Computed values

Nb on V's site in α-V2O5 (space group Pmmn) was studied in r2SCAN+rVV10 with HSE06 band edges (remark: further charges may be stable), where its zero-phonon line for electron capture in charge state +3 equals 2.41 eV. Within r2SCAN+U, ZnNiPuO6 (space group C2/c) is found to have a hole mass mh at 29 degrees from [10−1] of 4.7 m0, a [101] hole mass of 11 m0 and a hole effective mass along [010] of 18 m0. RbKCaPbO4 (space group P2/m) was studied in r2SCAN+rVV10, where its E_form equals -1.88 eV per atom. Within r²SCAN, tetragonal Hf3V2C3N2 (space group I4/mmm) (on the lattice of Hf3Nb2C3N2) is found to have a C33 of 325.6 GPa, a C44 of 140.3 GPa, a Poisson's ratio (Hill) of 0.192, a speed of sound (longitudinal, polycrystalline) of 6.255 km/s, a S-wave velocity of the polycrystalline material of 3.861 km/s and a Debye temperature from elastic constants of 558.9 K. Within r²SCAN, tetragonal IrCuAu (space group P4/nmm) is found to have an average net Bader charge per Ir atom of -0.15 e, an average net Bader charge per Cu atom of 0.32 e and an average net Bader charge per Au atom of -0.17 e. Sn replacing Bi in anti-K2NiF4-type Ca4Bi2O was studied in r2SCAN+rVV10 with HSE06 band edges, where its unpaired electron count at charge 0 equals 1 and its unpaired electron count at charge -1 equals 0.00. Within r2SCAN+rVV10, orthorhombic Rb2BeSe2 (space group Ibam) is found to have a m*_DOS (electrons) of 0.28 m0, an effective density of states for electrons at T = 300 K of 3.7e+18 per cm³, an energy separation to the next conduction band of 0.95 eV, a hole eff. mass of 1.6 m0, a DOS effective mass m*_DOS (holes) of 1.8 m0 and an effective density of states in the valence band at 300 K of 5.9e+19 per cm³. Within BEEF-vdW, LaTi2Al20 (space group Fd-3m) is found to have a unit-cell edge length a of 14.719 angstrom. Experiment gives it a = 14.771 Å (298 K, diffraction). trigonal MgBr2(0001) with a cubic AgCl(111) overlayer was studied in r2SCAN+rVV10 with HSE06 band edges, where its valence-band edge of AgCl above that of MgBr2 equals 1.47 eV and its conduction-band edge of AgCl above that of MgBr2 equals -1.63 eV. rhombohedral Sc4Ru3Al (space group R-3m) was studied in r²SCAN, where its position of the reflectivity dip equals 440 nm and its minimum reflectance of the dip equals 41 %. Interstitial Cr in rhombohedral BaTiO3 (space group R3m) (in the growth that favours it most) was studied in r2SCAN with HSE06 band edges (remark: further charges may be stable), where its defect formation energy ΔHD,q (q = +4, EF = EV) equals -5.16 eV. Within PBEsol+DMFT, Au replacing Ru in tetragonal RuCo2Ni (space group P4/mmm) (12.5% Au) is found to have a largest persistent d-electron local moment in the paramagnet of 0.904 μB and a largest instantaneous d-shell magnetic moment of 1.671 μB. orthorhombic NbMo5 (space group Cmmm) was studied in PET-OMat-S (machine-learned potential), where its E_form equals -0.05 eV per atom. Within r²SCAN, the (10-11) surface of PrNi4B (space group P6/mmm) (ending in half a plane of Pr over Ni) is found to have a mean in-plane tensile surface stress of 1.9 N/m. orthorhombic YbNiSi2 (space group Cmcm) was studied in r²SCAN, where its pressure dependence ∂νi/∂P of the highest-frequency vibration equals 5.7 cm-1/GPa, its Grüneisen constant of the highest-frequency vibration equals 1.50, its lowest mode gamma of vibrations at 50 cm-1 or higher equals 0.7 and its bulk modulus (K) equals 114 GPa. Within r²SCAN, triclinic FrCsBr2Cl2 (space group P-1) (remark: doubtful) is found to have a harmonic average of the effective mass of holes over crystal directions of 1.406 m0. Within BLYP+U, HfTiN2O (space group I4mm) is found to have a calculated energy gap of 1.45 eV. Within r2SCAN+rVV10, orthorhombic Rb2MgTe2 (space group Ibam) is found to have a m*_DOS (electrons) of 0.25 m0, an effective density of states for electrons at T = 300 K of 3.2e+18 per cm³, an energy separation to the next conduction band of 0.86 eV, a hole eff. mass of 1.8 m0, a DOS effective mass m*_DOS (holes) of 2.2 m0 and an effective density of states in the valence band at 300 K of 8.2e+19 per cm³. Y2PdPt (space group P21/m) was studied in r²SCAN, where its bulk resistivity times mean free path along the axis where the product is largest equals 23.5 ×10⁻¹⁶ Ω m². Rb2SiS3 (space group C2/m) was studied in r2SCAN+rVV10, where its K0 equals 21 GPa. Within r²SCAN, tetragonal Pd6CuIn (space group P4/mmm) is found to have an imaginary part of the interband dielectric function at 3 eV of 9.2 and an imaginary part of the interband dielectric function at 5 eV of 6.4. Within r²SCAN, rhombohedral MgPd3In3 (space group R-3m) is found to have an electric field gradient Vzz at Mg of 1.79 ×10²¹ V/m², a η of the EFG at Mg of 0.00, an abs(CQ) for Mg of 8.60 MHz, a highest nuclear quadrupole resonance frequency of magnesium of 2.58 MHz, an electric field gradient Vzz at Pd of 2.31 ×10²¹ V/m² and a η of the EFG at Pd of 0.04. Within GGA-PBEsol, tetragonal magnesium thioindate (MgIn2S4) (space group P-42m) (on the lattice of MgIn2Se4) (remark: without LO-TO splitting) is found to have a highest Γ-point phonon frequency of 296 1/cm. cubic cadmium pyroantimonate (Cd2Sb2O7) (space group Fd-3m) (at 300 K) was studied in r²SCAN, where its frequency at 50% cumulative lattice thermal conductivity for 100 nm grains equals 91 1/cm and its frequency at 90% cumulative lattice thermal conductivity for 100 nm grains equals 312 1/cm.